{"compound": "Sn2ZnCdAs4", "space_group": "I-4", "method": "r2SCAN + SOC", "remark": "The undoped crystal's own electrons and holes change the coefficient by 10 μV/K or more up to 10¹⁸ per cm³ at 300 K, up to 10¹⁹ at 600 K and up to 10²⁰ at 900 K, and the second set's often at heavier doping and lower temperature too. Those values, of which some even have their sign reversed, hang on the gap, and on giving electrons and holes the same relaxation time. r2SCAN usually makes a gap too narrow. HSE06 gives these bands a gap of 0.45 eV", "S_a (undoped, 300 K) [μV K⁻¹]": -113, "S_a (undoped, 600 K) [μV K⁻¹]": -83, "S_a (undoped, 900 K) [μV K⁻¹]": -70, "Seebeck coefficient S_c of the undoped material at 300 K [μV K⁻¹]": -111, "Seebeck coefficient S_c of the undoped material at 600 K [μV K⁻¹]": -79, "Seebeck coefficient S_c of the undoped material at 900 K [μV K⁻¹]": -65}
{"compound": "CaCuZn3", "space_group": "Cmcm", "method": "r²SCAN", "V_zz at the Ca nucleus [×10²¹ V/m²]": 1.34, "electric field gradient asymmetry η at the calcium nucleus": 0.14, "size of the Ca NMR quadrupolar coupling C_Q [MHz]": 1.32, "frequency of the uppermost Ca NQR line [MHz]": 0.282, "V_zz at the Cu nucleus [×10²¹ V/m²]": -1.37, "electric field gradient asymmetry η at the copper nucleus": 0.74}
{"compound": "BaNi3C4O12", "space_group": "R32", "method": "r2SCAN+U", "effective mass of conduction electrons within the a–b plane [m0]": 3.8, "electron effective mass m_e* along the c direction [m0]": 41}
{"compound": "Al3Rh2Y2", "space_group": "C2/m", "method": "r²SCAN", "lightness in the CIE L*a*b* color space": 75, "CIELAB a*": 5, "b* value": 4, "chroma C*": 6}
{"compound": "ZnTe", "space_group": "P-3m1", "experiment": "ZnTe (F-43m): volume 28.08 Å³/atom (diffraction)", "method": "LDA", "volume per atom [Å^3/atom]": 25.2}
{"compound": "VTi3Te6", "space_group": "R-3", "method": "r²SCAN", "volume per atom [Å^3/atom]": 26.0}
{"compound": "P63/mmc PtSb(10-10)/Fd-3m Ge(110) interface", "method": "r2SCAN+rVV10", "remark": "this method failed a lab check: work of separation", "interfacial work of separation [J m-2]": 1.78}
{"compound": "I41md NbP(001) on P63/mmc BaNiO3(11-20)", "method": "r2SCAN+rVV10", "minimum atom–atom distance between film and substrate [Å]": 1.82}
{"compound": "LaSbS2Br2", "space_group": "P21/c", "system": "antisite sulfur on the bromine sublattice, Wyckoff 4e, fractional coordinates (0.42, 0.12, 0.37), defect formation energy minimized over allowed chemical potentials", "method": "r2SCAN+rVV10 with HSE06 band edges", "formation energy in the +1 charge state with the Fermi level at the valence band maximum [eV]": -0.12, "formation energy in the -1 charge state with the Fermi level at the valence band maximum [eV]": 2.03}
{"compound": "BiPbCdSb", "space_group": "I212121", "method": "PBEsol", "DOS within ~0.2 eV of E_F [states/eV per atom]": 0.171}
{"compound": "B4CO4", "space_group": "I-4", "method": "LC-ωPBE", "calculated energy gap [eV]": 12.61}
{"compound": "Fr2RbK3H6", "space_group": "Cm", "method": "HSE06", "remark": "doubtful: it includes the strain energy of another functional's geometry", "ΔE_mix vs. P-3m1 FrK2H3 and P-3m1 FrRb2H3 [meV per atom]": 1.689}
{"compound": "NbMo2", "space_group": "Cmcm", "method": "optB88-vdW", "remark": "doubtful: it includes the strain energy of another functional's geometry", "formation energy [eV per atom]": -0.10}
{"compound": "NaCu4O9P2Cl", "space_group": "P21/c", "method": "r2SCAN+U", "magnetic moment per atom [Bohr magnetons per atom]": 0.00}
{"compound": "SnCa2Br6", "space_group": "P-31m", "method": "r2SCAN+rVV10", "⟨V_Bader⟩(Ca) [Å³]": 13.8, "⟨V_Bader⟩(Sn) [Å³]": 23.6, "⟨V_Bader⟩(Br) [Å³]": 40.2}
{"compound": "Sn3O4", "space_group": "P21/c", "system": "O/Sn site exchange, charge: 0", "method": "r2SCAN+rVV10", "remark": "ends as another defect, in which an exchanged atom lies far from the site that it was given", "defect formation energy E_form of a closely spaced antisite pair [eV]": 9.61}